Calculated properties

| formula | theory | charge gap of the paramagnetic DMFT solution [eV] | ratio of the DMFT effective mass to the band mass | Sommerfeld coefficient γ per formula unit from DMFT [mJ/(mol K²)] | largest instantaneous local magnetic moment along one axis from DMFT [μB] | largest PM-state long-lived site magnetic moment along one axis calculated with DMFT [μB] | measured |
|---|---|---|---|---|---|---|---|
| hexagonal iron germanide | PBEsol+DMFT at 600 K with a fixed double counting, paramagnetic | 0.0 | 2.97 | 50.2 | 2.01 | 1.19 | band gap = 0 eV (hexagonal kagome (CoSn type), metallic, no gap); FeGe (P213): Sommerfeld coefficient = 10.6 mJ/(mol K²) (at low temperatures, from the heat capacity, on single crystals) |